Calculated properties

Task: estimate the r²SCAN+rVV10 result for amorphous Si40Al36La24 oxide (remark: a learned potential made the glass; this method failed its lab check; its conductivities tend to be low).
Answer: thermal conductivity (Allen-Feldman, 600 K) 0.934 W/(m K)

Q: What does PET-MAD-S 1.6 (machine-learned potential) give for rhombohedral SnGe5C2 (R3m, rhombohedral)?
A: The min. optical phonon freq. at Γ (imag. as negative) is 43.87 cm-1.

Q: What does r²SCAN give for hexagonal molybdenum nickel phosphide (MoNiP2) (P63/mmc, hexagonal)?
A: The D(EF) is 0.26 per eV per atom.

Task: estimate the r²SCAN with HSE06 band edges result for N on O's site in Ca2Sb2O7 (Imma) (site 4e at 0 0.25 0.85).
Answer: number of unpaired electrons in the +3 charge state 0.00, number of unpaired electrons in the +2 charge state 1, number of unpaired electrons in the +1 charge state 0.00, number of unpaired electrons in the 0 charge state 1 and number of unpaired electrons in the -1 charge state 0.00

Task: estimate the r²SCAN result for tetragonal intermetallic Ca3YZn4 (P4/mmm, tetragonal).
Answer: interband ε2 at 0.5 eV 69, interband ε2 at 0.75 eV 36, interband ε2 at 1 eV 15, interband ε2 at 1.25 eV 11, interband ε2 at 1.5 eV 9.2 and interband ε2 at 2 eV 8.9

Task: estimate the r²SCAN+U result for orthorhombic copper manganese oxide (Cu2Mn2O7) (Fdd2, orthorhombic).
Answer: band-gap shift per unit pressure -5.5 meV/GPa, calculated bandgap volume deformation potential αV 0.37 eV, d ln M/d ln V -0.24 and B 67.3 GPa

Q: What does r²SCAN+rVV10 give for triclinic C14H16Cl2N2O6 (P-1, triclinic)?
A: The cell volume per atom is 9.2 A^3/atom.
As measured, it has a volume of 9.91 Å³/atom (180 K, diffraction).

Q: What does r²SCAN give for triclinic GaTlSi3O8 (P-1, triclinic)?
A: The number of electrons in occupied 4p states per Ga atom is 0.8, the mean energy of the filled gallium 4p states measured from the valence band edge is -3.78 eV, the number of electrons in occupied 3p states per Si atom is 0.9, the mean energy of the filled silicon 3p states measured from the valence band edge is -4.70 eV, the number of electrons in occupied 2p states per O atom is 5.1 and the mean energy of the filled oxygen 2p states measured from the valence band edge is -2.79 eV.